DFT results

At the r²SCAN level, Ta<sub>2</sub>VPt (space group P4<sub>2</sub>/mmc) shows an E_above_hull of 19 meV/atom, a cohesive energy (E<sub>coh</sub>) of 7.02 eV per atom, a density of states at the Fermi level of 0.72 per eV per atom, a band-structure Sommerfeld coefficient γ<sub>band</sub> of 6.76 mJ/(mol K²), a ρ of 15.42 g/cc and a formation energy with SOC of -0.465 eV per atom.
According to PBEsol+DMFT, Mo<sub>2</sub>STe<sub>3</sub> (space group P3m1) (+3% (0001) biaxial strain) has a Sommerfeld parameter γ of 1.452 mJ/(mol K²).
According to r²SCAN+rVV10, non-crystalline Hf<sub>0.71</sub>Al<sub>0.29</sub>O<sub>1.59</sub>N<sub>0.18</sub> (remark: a learned potential made the glass) has a S<sub>vib</sub> at T = 300 K of 2.21 k_B per atom and a vibrational zero-point energy of 73.8 meV/atom.
At the r²SCAN level, RhZnSn4 (space group I4/mcm) shows an E_above_hull of 126 meV/atom, a cohesive energy (E<sub>coh</sub>) of 3.42 eV per atom, a density of states at the Fermi level of 0.52 per eV per atom, a band-structure Sommerfeld coefficient γ<sub>band</sub> of 7.32 mJ/(mol K²), a ρ of 8.26 g/cc and a formation energy with SOC of -0.091 eV per atom.
According to r²SCAN, Ac5Zr2O12 (space group C2/m) has an E_above_hull of 50 meV/atom, a cohesive energy (E<sub>coh</sub>) of 6.89 eV per atom, a density of states at the Fermi level of 0.42 per eV per atom, a band-structure Sommerfeld coefficient γ<sub>band</sub> of 18.8 mJ/(mol K²), a ρ of 7.56 g/cc and a formation energy with SOC of -3.570 eV per atom.
According to PBEsol+DMFT, NbCu<sub>7</sub> (space group Fm-3m) has a Sommerfeld parameter γ of 38.280 mJ/(mol K²).
At the PBEsol+DMFT level, lacunar spinel V<sub>4</sub>GeSe<sub>8</sub> shows a Sommerfeld parameter γ of 81.28 mJ/(mol K²).
According to r²SCAN, TbCr<sub>4</sub>Al<sub>8</sub> (space group I4/mmm) has an E_above_hull of 0.0 meV/atom, a density of states at the Fermi level of 0.28 per eV per atom, a band-structure Sommerfeld coefficient γ<sub>band</sub> of 8.5 mJ/(mol K²), a ρ of 4.59 g/cc and a total moment (4f moments not included) of 0.00 μB per formula unit.
According to r²SCAN, V<sub>3</sub>Ru<sub>3</sub>Rh<sub>2</sub> (space group Pmmm) has an E_above_hull of 95 meV/atom, a cohesive energy (E<sub>coh</sub>) of 5.73 eV per atom, a density of states at the Fermi level of 0.92 per eV per atom, a band-structure Sommerfeld coefficient γ<sub>band</sub> of 17.36 mJ/(mol K²) and a ρ of 10.16 g/cc.
At the PET-OMAD-S (machine-learned potential) level, burnt lime (CaO) shows a direction-averaged CLTE at 300 K of 12.00 ppm/°C, a mode-averaged Grüneisen parameter at T = 300 K of 1.524, a heat capacity at constant pressure (300 K) of 43.10 J/(mol K) and an entropy at 298.15 K of 41.26 J/(mol K). Experiment gives it a linear thermal expansion coefficient of 13 10⁻⁶/K (mean value up to 1200 C), a Grüneisen parameter of 1.19, a heat capacity of 42 J/(mol K) (298.15 K, evaluated compilation) and a standard entropy of 38.1 J/(mol K) (lime, 298.15 K).
According to PBEsol+DMFT, SrRh<sub>2</sub>S<sub>6</sub> (space group P-31m) has a Sommerfeld parameter γ of 11.025 mJ/(mol K²).
According to r²SCAN+rVV10, Mn<sub>3</sub>Rh<sub>2</sub>Te<sub>8</sub> (space group C2/m) has an E_above_hull of 116 meV/atom, a cohesive energy (E<sub>coh</sub>) of 3.61 eV per atom, a density of states at the Fermi level of 0.33 per eV per atom, a band-structure Sommerfeld coefficient γ<sub>band</sub> of 10.1 mJ/(mol K²), a ρ of 6.89 g/cc and a formation energy with SOC of -0.374 eV per atom.
According to PBEsol+DMFT, BaYPdNiO<sub>5</sub> (space group P4mm) (5 GPa) has a Sommerfeld parameter γ of 15.066 mJ/(mol K²).
At the r²SCAN level, NiPtCuZn (space group F-43m) shows an E_above_hull of 61 meV/atom, a cohesive energy (E<sub>coh</sub>) of 4.19 eV per atom, a density of states at the Fermi level of 0.20 per eV per atom, a band-structure Sommerfeld coefficient γ<sub>band</sub> of 1.88 mJ/(mol K²), a ρ of 12.62 g/cc and a formation energy with SOC of -0.251 eV per atom.
According to r²SCAN, SrYOsO<sub>6</sub> (space group P-31c) has an E_above_hull of 68 meV/atom, a cohesive energy (E<sub>coh</sub>) of 5.78 eV per atom, a density of states at the Fermi level of 0.43 per eV per atom, a band-structure Sommerfeld coefficient γ<sub>band</sub> of 9.09 mJ/(mol K²), a ρ of 5.67 g/cc and a formation energy with SOC of -2.328 eV per atom.
According to r²SCAN, Ti<sub>5</sub>TaRh<sub>6</sub> (space group Immm) has an E_above_hull of 0.0 meV/atom, a cohesive energy (E<sub>coh</sub>) of 6.12 eV per atom, a density of states at the Fermi level of 0.54 per eV per atom, a band-structure Sommerfeld coefficient γ<sub>band</sub> of 15.2 mJ/(mol K²), a ρ of 9.69 g/cc and a formation energy with SOC of -0.783 eV per atom.
According to r²SCAN+rVV10, amorphous Si95Al5 oxynitride with 24% N (remark: a learned potential made the glass) has a S<sub>vib</sub> at T = 300 K of 1.53 k_B per atom and a vibrational zero-point energy of 106 meV/atom.
At the r²SCAN+U level, Ag<sub>2</sub>Ni<sub>2</sub>SbO<sub>6</sub> (space group C2/m) shows an E_above_hull of 57 meV/atom, a density of states at the Fermi level of 0.31 per eV per atom, a band-structure Sommerfeld coefficient γ<sub>band</sub> of 7.9 mJ/(mol K²), a ρ of 6.21 g/cc and a formation energy with SOC of -1.035 eV per atom.
At the PBEsol+DMFT level, trigonal VWS₃Se (space group P3m1) (pressure: 8 GPa) shows a Sommerfeld parameter γ of 11.202 mJ/(mol K²).
At the r²SCAN level, PtVO<sub>4</sub> (space group I4<sub>1</sub>md) shows a C<sub>v</sub>(50 K) of 9.6 J/(mol K), a C<sub>v</sub>(100 K) of 34.8 J/(mol K), a C<sub>v</sub>(200 K) of 79.2 J/(mol K), a C<sub>v</sub>(298 K) of 106.2 J/(mol K), a C<sub>v</sub>(600 K) of 135.6 J/(mol K) and a C<sub>v</sub>(1000 K) of 144.6 J/(mol K).
According to r²SCAN, CrRh<sub>5</sub>Zn<sub>2</sub> (space group I4/mmm) has an E_above_hull of 46 meV/atom, a cohesive energy (E<sub>coh</sub>) of 4.45 eV per atom, a density of states at the Fermi level of 0.64 per eV per atom, a band-structure Sommerfeld coefficient γ<sub>band</sub> of 12.08 mJ/(mol K²) and a ρ of 10.74 g/cc.
According to r²SCAN+DMFT at 600 K with a fixed double counting, Cr<sub>6</sub>Co<sub>3</sub>NiSi<sub>2</sub>C<sub>2</sub> (space group Ima2) has a magnetic-ion contribution to the states at the poorer edge of the DMFT gap (0 if there is no gap or a wide band sets it) of 0.00 % and an electronic heat capacity coefficient by DMFT of 74 mJ/(mol K²).
According to PBEsol+DMFT, Co<sub>3</sub>Ni (space group P6<sub>3</sub>/mmc) (-0.8% [1-100] uniaxial strain) has a Sommerfeld parameter γ of 83.36 mJ/(mol K²).
According to r²SCAN, Cu<sub>3</sub>Sn with 6/30 substitution of Cu atoms by Au and 2/10 substitution of Sn atoms by Ga has a volume change on formation from the elements of -7.62 %, a ΔH<sub>f</sub> of -0.0259 eV/atom and a reaction energy for formation from competing phases of 0.057 eV/atom.
At the r²SCAN+rVV10 level, non-crystalline (PbO)<sub>0.493</sub>(SiO<sub>2</sub>)<sub>0.507</sub> (remark: a learned potential made the glass) shows a S<sub>vib</sub> at T = 300 K of 2.78 k_B per atom and a vibrational zero-point energy of 77.5 meV/atom.
At the PBEsol+DMFT level, NbGe2 (space group I4/mmm) shows a Sommerfeld parameter γ of 2.298 mJ/(mol K²). Measurements on NbGe2 (P6222) find a Sommerfeld coefficient of 7.35 mJ/(mol K²) (by heat capacity, on a single crystal).
At the r²SCAN level, amorphous W76La24 (remark: a learned potential made the glass; the alloy has partly unmixed) shows a density of states at the Fermi level of 0.86 per eV per atom and an unrenormalized Sommerfeld coefficient γ of 2.4 ×10⁻⁴ k_B/K per atom.
According to r²SCAN+U, MgNiSi<sub>2</sub>O<sub>6</sub> (space group C2/c) has a C<sub>v</sub>(50 K) of 10 J/(mol K), a C<sub>v</sub>(100 K) of 49 J/(mol K), a C<sub>v</sub>(200 K) of 119 J/(mol K), a C<sub>v</sub>(298 K) of 162 J/(mol K), a C<sub>v</sub>(600 K) of 218 J/(mol K) and a C<sub>v</sub>(1000 K) of 237 J/(mol K).
At the PBEsol+DMFT level, La<sub>2</sub>Co<sub>2</sub>Si (space group R-3m) shows a Sommerfeld parameter γ of 12.275 mJ/(mol K²).
At the r²SCAN level, YAg<sub>3</sub>Ti<sub>4</sub>O<sub>12</sub> (space group Im-3) shows a C<sub>v</sub>(50 K) of 78 J/(mol K), a C<sub>v</sub>(100 K) of 188 J/(mol K), a C<sub>v</sub>(200 K) of 336 J/(mol K), a C<sub>v</sub>(298 K) of 406 J/(mol K), a C<sub>v</sub>(600 K) of 472 J/(mol K) and a C<sub>v</sub>(1000 K) of 488 J/(mol K).
According to r²SCAN, Ag<sub>3</sub>CuS<sub>2</sub> (space group I4<sub>1</sub>/a) has a C<sub>v</sub>(50 K) of 75.6 J/(mol K), a C<sub>v</sub>(100 K) of 107.4 J/(mol K), a C<sub>v</sub>(200 K) of 133.8 J/(mol K), a C<sub>v</sub>(298 K) of 141.6 J/(mol K), a C<sub>v</sub>(600 K) of 147.6 J/(mol K) and a C<sub>v</sub>(1000 K) of 148.8 J/(mol K).
According to PBEsol+DMFT, NiAgCu2 (space group R3m) has a Sommerfeld parameter γ of 9.388 mJ/(mol K²).